Computed values

TlSbCl6 (R-3) by r²SCAN+rVV10 → formation energy from the elements -1.05 eV per atom
24R-silicon carbide, under biaxial strain of -1.2% in the (0001) plane by PBE → calculated bandgap energy 1.67 eV [observed: unstrained SiC (24-layer polytype, R3m): band gap 2.73 eV (the lowest indirect exciton gap, at an unstated temperature)]
Rb2SnBr5Cl (I4mm) by evGW0 → calculated bandgap energy 3.49 eV
bismuth phosphate (BiPO4) (I41/amd) by HSE06 → calculated Eg (direct) 6.09 eV
Al4Sb2O9 (R-3) by HSE06 → calculated Eg (direct) 5.00 eV, calculated band gap in the presence of spin-orbit coupling 4.27 eV
willemite-II silicon nitride (I-43d), at a pressure of 15 GPa by GFN1-xTB (tight binding) → volume 9.8 A^3/atom [observed: Si3N4 (P63/m) at ambient pressure: volume 10.39 Å³/atom (200 K, diffraction)]
ThPO3F3 (Cc) by r2SCAN → volume 17.9 A^3/atom
AlNi (R-3m) by PBEsol → calculated density 5.829 g/cm^3, mean distance to the closest neighbouring atom 2.482 angstrom, a-axis lattice constant 2.702 angstrom, c-axis lattice parameter 11.59 angstrom, mean bond length between the Ni site and its 12 nearest neighbours 2.592 angstrom [observed: AlNi (Pm-3m): density 5.9 g/cm³ (298 K)]